Computed values

Calculations on trigonal Pd3TeS2Se3 (space group P3m1) with r²SCAN+D3(BJ) yield an average volume per atom of 19.5 Å³/atom.
Calculations on monoclinic Y4PtPSe2 (space group P2/m) with r²SCAN yield an average volume per atom of 24.1 Å³/atom.
Calculations on monoclinic ScHf5N6 (space group C2/m) with r²SCAN yield an average volume per atom of 11.5 Å³/atom.
With r²SCAN, we obtain for tetragonal Zn4MnSe4Te (space group I-4) an average volume per atom of 24.3 Å³/atom.
Calculations on hexagonal SrZnOTe (space group P63mc) (-1.5% isotropic strain within the (10-10) plane) with r²SCAN yield an average volume per atom of 23.0 Å³/atom.
With r²SCAN+U, we obtain for huntite-type ErFe3(BO3)4 (space group R32) an average volume per atom of 9.9 Å³/atom. Experimentally, ErFe3(BO3)4 (R32) has a volume of 10.03 Å³/atom (296 K, diffraction).
Calculations on monoclinic BaSr4O5 (space group C2/m) with r²SCAN+U yield an average volume per atom of 18.0 Å³/atom.
Calculations on hexagonal ScAl2B6 (space group P6/mmm) with r²SCAN yield an average volume per atom of 8.9 Å³/atom.
Calculations on monoclinic AgCNS (space group Cm) with HSE yield an average volume per atom of 23.6 Å³/atom. When AgCNS (C2/c) is measured, the volume is 18.00 Å³/atom (293 K, diffraction).
With GGA-PBEsol, we obtain for trigonal In4Al2NAs5 (space group P3m1) an average volume per atom of 24.1 Å³/atom.
Calculations on rhombohedral Ga4BAs5 (space group R3m) with r²SCAN+D4 yield an average volume per atom of 20.7 Å³/atom.
Calculations on tetragonal Zr2Nb2Ta4SiGe3 (space group I4mm) with GGA-PBEsol yield an average volume per atom of 17.4 Å³/atom.
With MACE-MPA-0 (machine-learned potential), we obtain for trigonal MgYRh2Si2 (space group P-3m1) an average volume per atom of 17.1 Å³/atom.
With r²SCAN, we obtain for orthorhombic YSc4As5 (space group Immm) an average volume per atom of 21.4 Å³/atom.
With GGA-PBEsol, we obtain for orthorhombic CdIrSn2 (space group Cmcm) an average volume per atom of 20.5 Å³/atom.
Calculations on HfV2S2Se3Te (space group Cm) with HSE06+D3(BJ) yield an average volume per atom of 20.1 Å³/atom.